Calculated properties

With r2SCAN with the coupling to phonons, we obtain for rock-salt HfC in Fm-3m a Sommerfeld coefficient γ in r2SCAN of 0.65 mJ/(mol K²). When it is measured, the Sommerfeld coefficient is 0.75 mJ/(mol K²) (nearly stoichiometric, composition closest to 1:1). Calculations on trigonal ordered VTe$_{0.5}$Se$_{1.5}$ in P$\bar{3}$m1, No. 164 with PBEsol+DMFT yield an electronic heat capacity coefficient γ of 13.275 mJ/(mol K²). Calculations on trigonal TiVGeC in P$\bar{3}$m1, No. 164 with r²SCAN yield an energy above hull of 3 meV/atom, a cohesive energy of 5.93 eV/atom, a states at Fermi level of 0.36 per eV per atom, an unenhanced Sommerfeld coefficient of 3.36 mJ/(mol K²) and a density of 6.10 g/cm³. Calculations on Fe3AuN in Pm-3m with r²SCAN yield an energy above hull of 0.0 meV/atom, a cohesive energy of 4.53 eV/atom, a states at Fermi level of 0.48 per eV per atom, an unenhanced Sommerfeld coefficient of 5.65 mJ/(mol K²), a density of 10.75 g/cm³ and a formation energy with spin-orbit coupling of -0.094 eV/atom. With PET-OMAD-S (machine-learned potential), we obtain for orthorhombic AgAl in Pmma, No. 51 a mean linear thermal expansion coefficient at 300 K of 21.53 10⁻⁶/K, a mean Grüneisen parameter at 300 K of 2.648, a heat capacity at constant pressure at 300 K of 49.48 J/(mol K) and an entropy at 298.15 K of 71.70 J/(mol K). With r²SCAN, we obtain for Cd2V2O7 in C2/m a mean linear thermal expansion coefficient at 300 K of 3.608 10⁻⁶/K, a mean Grüneisen parameter at 300 K of 0.453, a heat capacity at constant pressure at 300 K of 208.3 J/(mol K) and an entropy at 298.15 K of 250.1 J/(mol K). Measurements on Cd2V2O7 (C2/m) find a heat capacity of 223 J/(mol K) (320 K, differential scanning calorimetry). Calculations on rhombohedral Ca$_3$Pd$_8$Cu in R3m, No. 160 with r²SCAN yield an energy above hull of 65 meV/atom, a cohesive energy of 4.08 eV/atom, a states at Fermi level of 0.54 per eV per atom, an unenhanced Sommerfeld coefficient of 15.2 mJ/(mol K²) and a density of 7.92 g/cm³. Calculations on Mg2TaN3 in C2/c with r²SCAN yield an isochoric heat capacity (50 K) of 10.2 J/(mol K), an isochoric heat capacity (100 K) of 34.2 J/(mol K), an isochoric heat capacity (200 K) of 80.4 J/(mol K), an isochoric heat capacity (298 K) of 107.4 J/(mol K), an isochoric heat capacity (600 K) of 136.2 J/(mol K) and an isochoric heat capacity (1000 K) of 144.6 J/(mol K). With r²SCAN, we obtain for monoclinic Ba$_2$Ca$_3$Pd$_4$ in P2$_1$/c, No. 14 an energy above hull of 0.0 meV/atom, a cohesive energy of 3.58 eV/atom, a states at Fermi level of 0.40 per eV per atom, an unenhanced Sommerfeld coefficient of 8.46 mJ/(mol K²) and a density of 5.53 g/cm³. Calculations on hexagonal BaSc$_2$Sn$_3$ in P6/mmm, No. 191 with PET-MAD, harmonic, at constant volume, on a structure that the potential relaxed and DFT didn't yield a harmonic heat capacity at 298 K by a learned potential of 144.0 J/(mol K). Calculations on hexagonal Ti$_2$S in P6$_3$/mmc, No. 194 with PBEsol+DMFT yield an electronic heat capacity coefficient γ of 5.403 mJ/(mol K²). Calculations on hexagonal LaAg$_2$Al$_3$ in P6/mmm, No. 191 with r²SCAN yield a lowest optical phonon at the zone centre (negative if imaginary) of 94.31 cm⁻¹, a mean linear thermal expansion coefficient at 300 K of 14.39 10⁻⁶/K, a thermal expansion coefficient across the c axis at 300 K of 15.66 10⁻⁶/K, a thermal expansion coefficient along the c axis at 300 K of 11.84 10⁻⁶/K, a mean Grüneisen parameter at 300 K of 1.986 and a heat capacity at constant pressure at 300 K of 144.84 J/(mol K). With r²SCAN, we obtain for orthorhombic Y$_2$Rh$_2$Sb in Immm, No. 71 an energy above hull of 39 meV/atom, a cohesive energy of 5.32 eV/atom, a states at Fermi level of 0.39 per eV per atom, an unenhanced Sommerfeld coefficient of 4.65 mJ/(mol K²), a density of 7.95 g/cm³ and a formation energy with spin-orbit coupling of -0.981 eV/atom. Calculations on amorphous Si68B17La15 oxynitride with 60% N with r2SCAN+rVV10 (remark: a learned potential made the glass) yield a vibrational entropy at 300 K of 1.58 k_B per atom and a zero-point energy of 106 meV/atom. Calculations on rhombohedral K$_7$Ti$_8$Te$_{16}$ in R$\bar{3}$m, No. 166 (double counting: fixed, bands: pbesol, kelvin: 600) with PBEsol+DMFT at 600 K with a fixed double counting yield a magnetic ions' share of the states at the poorer edge of the gap by DMFT, taken as 0 if there is no gap or a wide band sets it of 0.00 % and an electronic heat capacity coefficient by DMFT of 143 mJ/(mol K²). With r2SCAN+rVV10, we obtain for Te2Se in R3m a vibrational entropy (50 K) of 27.0 J/(mol K), a vibrational entropy (100 K) of 63.9 J/(mol K), a vibrational entropy (200 K) of 111.0 J/(mol K), a vibrational entropy (298 K) of 139.8 J/(mol K), a vibrational entropy (600 K) of 191.7 J/(mol K) and a vibrational entropy (1000 K) of 229.8 J/(mol K). With PBEsol+DMFT, we obtain for tetragonal Ta$_4$WCr in P4/mmm, No. 123 an electronic heat capacity coefficient γ of 16.710 mJ/(mol K²). With r2SCAN+U, quasi-harmonic to first order, at constant pressure, with the electrons' part, if any, we obtain for LuCuO3 in Pnma a heat capacity at constant pressure at 300 K by r2SCAN+U of 98.5 J/(mol K). With r²SCAN, we obtain for orthorhombic Ca$_{12}$MgAg$_5$ in Immm, No. 71 an energy above hull of 19 meV/atom, a cohesive energy of 2.47 eV/atom, a states at Fermi level of 0.84 per eV per atom, an unenhanced Sommerfeld coefficient of 35.5 mJ/(mol K²) and a density of 3.00 g/cm³. Calculations on tetragonal Zr$_5$MoRh$_4$ in P4/mmm, No. 123 with PBEsol+DMFT yield an electronic heat capacity coefficient γ of 16.38 mJ/(mol K²). With r²SCAN, we obtain for tetragonal NiPd$_4$Pt$_3$ in I4/mmm, No. 139 an energy above hull of 35 meV/atom, a cohesive energy of 4.80 eV/atom, a states at Fermi level of 1.12 per eV per atom, an unenhanced Sommerfeld coefficient of 21.12 mJ/(mol K²), a density of 15.16 g/cm³ and a formation energy with spin-orbit coupling of -0.039 eV/atom. With PBEsol+DMFT, we obtain for trigonal W$_2$VTe$_4$Se$_2$ in P3m1, No. 156 an electronic heat capacity coefficient γ of 20.997 mJ/(mol K²). With PBEsol+DMFT, we obtain for RuCu4Au4 in I4/mmm (on the lattice of RuCu4Ni4) an electronic heat capacity coefficient γ of 16.542 mJ/(mol K²). With r²SCAN, we obtain for ScBC in Immm an energy above hull of 123 meV/atom, a cohesive energy of 6.53 eV/atom, a states at Fermi level of 0.11 per eV per atom, an unenhanced Sommerfeld coefficient of 0.75 mJ/(mol K²) and a density of 4.17 g/cm³. Calculations on monoclinic Ni$_3$Ir$_8$ in C2/m, No. 12 with r2SCAN+DMFT at 600 K with a fixed double counting yield a magnetic ions' share of the states at the poorer edge of the gap by DMFT, taken as 0 if there is no gap or a wide band sets it of 0.00 % and an electronic heat capacity coefficient by DMFT of 33.7 mJ/(mol K²). With r2SCAN+rVV10, we obtain for a-Si$_{0.73}$Ca$_{0.27}$O$_x$ (remark: a learned potential made the glass) a vibrational entropy at 300 K of 1.89 k_B per atom and a zero-point energy of 94.6 meV/atom. Calculations on AgGa4P3Se2 in C2/c with PET-MAD, harmonic, at constant volume, on a structure that the potential relaxed and DFT didn't yield a harmonic heat capacity at 298 K by a learned potential of 227 J/(mol K). With r²SCAN, we obtain for Zr2MnCoIr2Al2 in P-4m2 an energy above hull of 57 meV/atom, a cohesive energy of 5.86 eV/atom, a states at Fermi level of 0.26 per eV per atom, an unenhanced Sommerfeld coefficient of 4.96 mJ/(mol K²), a density of 9.77 g/cm³ and a formation energy with spin-orbit coupling of -0.759 eV/atom. Calculations on orthorhombic TiCoPtAl in Pmma, No. 51 with PBEsol+DMFT yield an electronic heat capacity coefficient γ of 6.160 mJ/(mol K²). With r²SCAN, we obtain for orthorhombic SrMgH$_4$ in Cmc2$_1$, No. 36 an isochoric heat capacity (50 K) of 15.6 J/(mol K), an isochoric heat capacity (100 K) of 33.0 J/(mol K), an isochoric heat capacity (200 K) of 55.2 J/(mol K), an isochoric heat capacity (298 K) of 75.6 J/(mol K), an isochoric heat capacity (600 K) of 116.4 J/(mol K) and an isochoric heat capacity (1000 K) of 135.0 J/(mol K). With r²SCAN, we obtain for monoclinic IrSnP in P2$_1$/c, No. 14 an energy above hull of 83 meV/atom, a cohesive energy of 5.07 eV/atom, a states at Fermi level of 0.29 per eV per atom, an unenhanced Sommerfeld coefficient of 2.07 mJ/(mol K²), a density of 9.94 g/cm³ and a formation energy with spin-orbit coupling of -0.469 eV/atom. Calculations on hexagonal Ba$_4$Rh$_2$AuZn in P$\bar{6}$m2, No. 187 with r2SCAN+rVV10 yield an energy above hull of 67 meV/atom, a cohesive energy of 3.60 eV/atom, a states at Fermi level of 0.78 per eV per atom, an unenhanced Sommerfeld coefficient of 14.72 mJ/(mol K²), a density of 5.67 g/cm³ and a formation energy with spin-orbit coupling of -0.349 eV/atom.